DFT results

[HSE06] RbK₂Tl₃Br₆ in C2/m, no. 12: calculated least direct gap = 4.11 eV, calculated band gap with spin-orbit coupling = 3.89 eV, calculated least direct gap with spin-orbit coupling = 3.89 eV
[r2SCAN+rVV10] AlSb in F-43m: shear modulus = 32.3 GPa, Young's modulus = 81.5 GPa, Poisson ratio = 0.26, density = 4.23 g/cm³, hydrostatic bulk modulus = 57.3 GPa, universal anisotropy index = 0.46 [lab value: shear modulus = 31.1 GPa (zincblende, isotropic polycrystal average), Young's modulus = 79.4 GPa (zincblende, isotropic polycrystal average), Poisson's ratio = 0.268 (isotropic average of measured elastic constants), density = 4.26 g/cm³ (300 K), bulk modulus = 57 GPa (zincblende, EDXD)]
[r2SCAN with HSE06 band edges] double perovskite Sr₂NdTaO₆, N substitutional on O (NO), Wyck. 4e, frac. coords [0.37, 0.27, 0.56]: unpaired electrons (charge +2) = 1, unpaired electrons (charge +1) = 0.00, unpaired electrons (charge 0) = 1, unpaired electrons (charge -1) = 0.00
[r2SCAN] SrZn2 in Imma: percent change of axes for 1 percent of volume (a) = 0.22, percent change of axes for 1 percent of volume (b) = 0.33, percent change of axes for 1 percent of volume (c) = 0.45
[DD-RSH-CAM] Y2MoO3(SeO3)3 in P-1, interstitial Y: transition level above valence band (+3/+1) = 2.84 eV, transition level below conduction band (+3/+1) = 2.53 eV, transition level above valence band (+1/0) = 3.63 eV, transition level below conduction band (+1/0) = 1.75 eV
[r2SCAN] ZrFe₄B₂ in P4₂/mnm, no. 136: states at the Fermi level per eV per atom of its element (Zr 4d) = 0.57, states at the Fermi level per eV per atom of its element (Fe 3d) = 0.58, states at the Fermi level per eV per atom of its element (B 2p) = 0.25
[r2SCAN+U] TlMgUBr₆ in P3̄1c, no. 163: formation energy = -1.6 eV per atom
[HSE06] RuSb₂Te in Immm, no. 71: calculated band gap with spin-orbit coupling = 0.00 eV [lab value: RuSb2Te (skutterudite, Im-3): band gap = 1.2 eV]
[r2SCAN+U] AcNiOsO6 in P312: field gradient Vzz (Ni) = 0.81 ×10²¹ V/m², field gradient's asymmetry (Ni) = 0.00, quadrupole coupling size (Ni) = 3.16 MHz, highest NQR line (Ni) = 1.58 MHz, field gradient's asymmetry (Ac) = 0.00
[r2SCAN+rVV10] PbSe₃ in Pnma, no. 62: nearest neighbours (Se–Se) = 2.39 Å, nearest neighbours (Pb–Se) = 3.02 Å
[r2SCAN+U] NaTiP₂O₇ (sodium titanium pyrophosphate) in P2₁/c, no. 14: mean Bader charge (Na) = 0.91 e, mean Bader charge (Ti) = 2.18 e, mean Bader charge (P) = 3.89 e, mean Bader charge (O) = -1.55 e
[r2SCAN] La₅Ni₂Bi in I4/mcm, no. 140: formation energy = -0.5 eV per atom
[r2SCAN with HSE06 band edges] Mg₂SnGeN₄ in Pmn2₁, no. 31, Li substitutional on Mg (LiMg) (remark: further charges may be stable): transition level above valence band (0/-1) = 1.04 eV, transition level below conduction band (0/-1) = 1.69 eV
[r2SCAN] YCuGa₆ in P4/mmm, no. 123: wavelength (dip in reflectance) = 560 nm, reflectance (dip in reflectance) = 61 %
[r2SCAN] Y2PdPt4Al3 in P-4m2: unscreened plasma energy of free electrons = 4.14 eV, least unscreened plasma energy over polarisations = 3.20 eV, lowest plasmon = 13.64 eV, plasmonic quality −ε1/ε2 at 633 nm = 0.30, sunlight absorbed by an opaque piece = 38 %, daylight through a 10 nm film = 32 %
[r2SCAN] TaB2 in I41/amd: highest phonon frequency = 785 cm-1, mean phonon frequency = 454 cm-1, Debye temperature of the mean phonon frequency = 871 K, widest phonon gap = 250 cm-1, zero point energy = 84.5 meV/atom, isochoric specific heat at 298 K = 0.244 J/(g K) [lab value: TaB2 (P6/mmm): Debye temperature = 545 K]
[r2SCAN] L12 PdCu3 in Pm-3m, (100) surface, ending in PdCu over 2 Cu: work function = 4.9 eV
[r2SCAN+rVV10] LaCmCl₆ in P6̄, no. 174: distance to the next valence band of its spin = 0.00 eV
[r2SCAN+rVV10] cubic SrTiO₃(100)/rhombohedral NaHoS₂(101̄4): work of separation = 1.76 J/m², shortest distance across = 2.39 Å, interface dipole = -0.459 eV
[G₀W₀@HSE06] layered lithium cobalt oxide in R3̄m, no. 166, DFT+U geometry obtained with the r2SCAN functional: calculated band gap = 4.4 eV
[r2SCAN+rVV10 with HSE06 band edges] GaGeTe (gallium germanium telluride) in R3̄m, no. 166, F substitutional on Te (FTe) (remark: further charges may be stable): transition level above valence band (+1/-1) = 0.10 eV, transition level below conduction band (+1/-1) = 0.79 eV
[r2SCAN] CaF₂ (calcium fluoride) in P4₂/mnm, no. 136 (remark: without LO-TO splitting): highest zone-center phonon frequency = 435 cm⁻¹ [lab value: CaF2 (fluorite, Fm-3m): highest zone-centre phonon = 323 cm⁻¹ (single crystal, 300 K, Raman spectroscopy)]
[r2SCAN] Eu₂RuH₆ in Fm3̄m, no. 225: shear modulus = 33.4 GPa, Young's modulus = 83.7 GPa, Poisson ratio = 0.25, density = 6.55 g/cm³, hydrostatic bulk modulus = 56.5 GPa, universal anisotropy index = 0.13
[r2SCAN] Fe7Pt in Im-3m: lowest optical phonon at the zone centre (negative if imaginary) = 132.3 cm⁻¹